r2SCAN run on monoclinic digallium trisulfide [Cc, No. 9] finished: equilibrium volume at 300 K = 22.21 Å^3/atom, theoretical density at a temperature of 300 K = 3.52 g/cm^3, B_static = 36 GPa [experimental value: volume 21.34 Å³/atom (294 K, diffraction), density 3.65 g/cm³ (298 K), bulk modulus 49 GPa (powder, high-pressure X-ray diffraction data of Lai et al.)]
r2SCAN run on B4 Cr3 [Immm, No. 71] finished: equilibrium volume at 300 K = 8.30 Å^3/atom, theoretical density at a temperature of 300 K = 5.70 g/cm^3, B_static = 204 GPa, B(0 K) = 202 GPa [experimental value: volume 8.20 Å³/atom (diffraction), density 5.76 g/cm³ (orthorhombic)]